First-principles data

## beta-SnSe
r²SCAN+rVV10 and r²SCAN results
mean electronic permittivity: 21.94
measured: SnSe (Pnma): electronic permittivity 16 (single crystal, along c, 295 K, far-infrared reflectance)